Simulation summary

Task: estimate the r2SCAN result for TlBa2RuO6 (space group C2/m, no. 12).
Answer: electric field gradient (EFG) V_zz at thallium nuclei -2.10 ×10²¹ V/m², asymmetry parameter η of the Tl EFG tensor 0.85, electric field gradient (EFG) V_zz at barium nuclei -2.78 ×10²¹ V/m², asymmetry parameter η of the Ba EFG tensor 0.72, modulus of the barium nuclear quadrupole coupling e²Qq/h 15.8 MHz and frequency of the uppermost Ba NQR line 8.57 MHz

Task: estimate the r2SCAN result for Zr4Al3 (space group P6/mmm, no. 191).
Answer: phonon free energy at 50 K 37 meV atom⁻¹, phonon free energy at 100 K 35 meV atom⁻¹, phonon free energy at 200 K 21 meV atom⁻¹, phonon free energy at 298 K -4 meV atom⁻¹, phonon free energy at 600 K -121 meV atom⁻¹ and phonon free energy at 1000 K -336 meV atom⁻¹

Task: estimate the r2SCAN result for Ti5Ru6In (space group Immm, no. 71).
Answer: interband part of Im ε(ω) at a photon energy of 3 eV 28 and interband part of Im ε(ω) at a photon energy of 5 eV 12

Q: What does r2SCAN+rVV10 give for the Cs2ZnBr4(100) surface (space group Pnma, no. 62) (terminated by Br over Cs)?
A: The surface formation energy is 0.23 J/m2.

Task: estimate the r2SCAN result for Ca2NiIr3Si4 (space group P-4m2, no. 115).
Answer: computed bandgap energy 0.00 eV

Q: What does r2SCAN shifted to the HSE06 gap give for SrCuZn2F8 (space group Cmmm, no. 65)?
A: The energy at which direct absorption first reaches 1 per micrometre is 6.35 eV, the computed absorption edge offset above E_g is 1.92 eV, the energy at which direct absorption first reaches 10 per micrometre is 6.71 eV, the coefficient of direct absorption for 589 nm light is 0.00 per μm and the photovoltaic efficiency limit of a 0.5 μm film from direct optical transitions is 0.0 %.

Task: estimate the rVV10 result for α-Ti2O3.
Answer: spin moment of titanium 0.00 μ_B

Task: estimate the r2SCAN result for Mg2HfZrN4 (space group P2/m).
Answer: shear elastic modulus 139 GPa, tensile modulus 335 GPa, negative ratio of transverse to axial strain 0.21, D_calc 6.85 g/cc, bulk modulus 192 GPa and A^U 0.71

Q: What does r2SCAN+rVV10 give for Cs2Te (space group Pnma, no. 62)?
A: The specific heat at constant volume at 298 K is 0.189 J/g·K.

Q: What does HSE06+SOC give for negative charge carriers (e⁻) in Cu2CdGeTe3Se (space group Cm, no. 8)?
A: The peak τ-scaled power factor σS²/τ at 300 K under the constraint abs(S) ≥ 100 μV K⁻¹ is 2.7 ×10¹⁰ W/(m K² s) and the peak τ-scaled power factor σS²/τ at 600 K under the constraint abs(S) ≥ 100 μV K⁻¹ is 9.8 ×10¹⁰ W/(m K² s).

Q: What does r2SCAN with HSE06 band edges give for Mo on Ta's site in Ba4Ta2O9 (space group P63/m) (in the growth that favours it most)?
A: The defect formation energy of the +1 charge state for E_F at the valence band edge is -3.16 eV, the defect formation energy of the 0 charge state for E_F at the valence band edge is 0.33 eV, the defect formation energy of the -1 charge state for E_F at the valence band edge is 4.64 eV, the defect formation energy of the -2 charge state for E_F at the valence band edge is 9.39 eV and the defect formation energy of the -3 charge state for E_F at the valence band edge is 14.96 eV.

Q: What does r2SCAN give for TiAl2Si (space group I4/mmm, no. 139)?
A: The total magnetic moment per atom is 0.00 μB per atom.

Q: What does HSE06+D3 give for β-acetonitrile (C2H3N) (remark: doubtful: two programs disagree under rVV10)?
A: The cell length a is 6.007 angstrom.
As measured, C2H3N (Cmc21) has a = 6.187, b = 5.282, c = 7.887 Å (206 K, diffraction, on the paper's own axes).

Q: What does HSE06 give for MgHF (space group Pmn21)?
A: The strong-absorption edge at α = 10 × 10⁴ cm⁻¹ is 6.829 eV, the R at 589 nm is 4.547 %, the 589 nm refractive index is 1.542, the optical extinction coefficient at a wavelength of 589 nm is 0.000, the 193 nm refractive index is 1.929 and the optical extinction coefficient at a wavelength of 193 nm is 0.007.

Task: estimate the r2SCAN result for Ti2AlSb3 (space group P-4m2, no. 115).
Answer: mean Bader charge on titanium atoms 1.22 e, mean Bader charge on aluminum atoms 0.82 e and mean Bader charge on antimony atoms -1.08 e

Task: estimate the PBEsol result for RhNi6Cu5 (space group Immm, no. 71).
Answer: D_calc 9.700 g/cc, mean nearest-neighbour (NN) spacing 2.474 angstrom, cell length a 3.512 angstrom, b-axis lattice constant 7.102 angstrom, c-axis lattice parameter 10.61 angstrom and mean distance d_avg of the 12 nearest atoms from the Rh site 2.513 angstrom

Task: estimate the r2SCAN+rVV10 result for the Co3Cu2(10-11) surface (space group R-3m, no. 166) (6.4-Å-thick slab) (remark: doubtful: it includes the strain energy of another functional's geometry).
Answer: surface formation energy 2.59 J/m2

Task: estimate the r2SCAN result for the DyNi2B2(101) surface (space group C2/c, no. 15) (terminated by NiB over Dy).
Answer: surface formation energy 2.40 J/m2

Task: estimate the r2SCAN result for Fe-Si-Nb metallic glass (17 at.% Si and 10 at.% Nb, balance Fe) (remark: a learned potential made the glass).
Answer: harmonic lattice specific heat C_V at 500 K 0.439 J/g·K and harmonic lattice specific heat C_V at 600 K 0.443 J/g·K

Task: estimate the r2SCAN+U result for CaIn2CrF6 (space group Pmmn).
Answer: average spin moment per Cr atom including induced moments 4 μ_B

Q: What does r2SCAN give for ZrTiSbAs (space group P-6m2)?
A: The Zr 4d PDOS at E_F (states/eV/Zr atom) is 0.47, the Ti 3d PDOS at E_F (states/eV/Ti atom) is 0.84, the Sb 5s PDOS at E_F (states/eV/Sb atom) is 0.005, the Sb 5p PDOS at E_F (states/eV/Sb atom) is 0.042, the As 4s PDOS at E_F (states/eV/As atom) is 0.001 and the As 4p PDOS at E_F (states/eV/As atom) is 0.025.

Q: What does r2SCAN+rVV10 give for a hexagonal CdSe (10-10)/Sr4P2O (101) junction?
A: The work of separation W_sep is 0.95 J/m2, the shortest film–substrate distance is 2.47 angstrom and the interface dipole is 2.62 eV.

Task: estimate the PBE+D3 result for CdSb-type ZnSb.
Answer: enthalpy of formation 0.01 eV atom⁻¹
Experimentally, it has a formation enthalpy of -4.552 kcal/mol (298 K).

Task: estimate the r2SCAN result for LaRhGa2Si (space group Imm2).
Answer: mean Bader charge on lanthanum atoms 1.48 e, mean Bader charge on rhodium atoms -0.98 e, mean Bader charge on gallium atoms -0.08 e and mean Bader charge on silicon atoms -0.34 e

Task: estimate the r2SCAN result for amorphous Fe65B29P6 (remark: a learned potential made the glass).
Answer: material density 6.967 g/cc, mean coordination number 11.735, average bond length 2.402 angstrom and energy of formation ΔE_f -0.066 eV atom⁻¹

Q: What does r2SCAN give for Y3Ir2In3 (space group P-62m, no. 189)?
A: The ρλ product along the least favorable axis is 21.3 ×10⁻¹⁶ Ω m².

Task: estimate the r2SCAN+rVV10 result for C13H11ClN2O7 (space group P-1, no. 2).
Answer: d_NN(C–H) 1.08 angstrom, d_NN(C–O) 1.22 angstrom, d_NN(O–N) 1.22 angstrom, d_NN(C–N) 1.35 angstrom, distance between nearest carbon atoms 1.38 angstrom and d_NN(O–Cl) 1.45 angstrom

Q: What does r2SCAN give for Ba4LaTiNb3O15 (space group P3m1, no. 156)?
A: The electric field gradient (EFG) V_zz at lanthanum nuclei is -9.83 ×10²¹ V/m², the asymmetry parameter η of the La EFG tensor is 0.00, the modulus of the lanthanum nuclear quadrupole coupling e²Qq/h is 49.0 MHz, the frequency of the uppermost La NQR line is 10.5 MHz, the electric field gradient (EFG) V_zz at titanium nuclei is 1.84 ×10²¹ V/m² and the asymmetry parameter η of the Ti EFG tensor is 0.00.

Task: estimate the r2SCAN+rVV10 result for Hf2SbTe2 (space group R-3m).
Answer: d_NN(Hf–Sb) 2.88 angstrom and d_NN(Hf–Te) 2.88 angstrom

Task: estimate the PBEsol result for Sc5Zn4Al (space group P4/mmm, no. 123) (remark: without LO-TO splitting).
Answer: highest phonon wavenumber at q = 0 (without LO–TO splitting) 283 cm⁻¹

Task: estimate the AM05 result for Na3PSe4 (space group Pmn21).
Answer: enthalpy of formation -0.71 eV atom⁻¹

Q: What does r2SCAN give for CoGaSn2Te (space group P4/mmm, no. 123)?
A: The Drude plasma energy ħΩ_p is 1.62 eV, the root-mean-square Fermi velocity is 4.37 ×10⁵ m/s, the product of resistivity and mean free path is 86.3 ×10⁻¹⁶ Ω m², the lowest plasma frequency ω_p is 1.44 eV, the maximum plasma frequency is 1.93 eV and the resistivity scaling figure of merit ρλ for the best axis is 75.1 ×10⁻¹⁶ Ω m².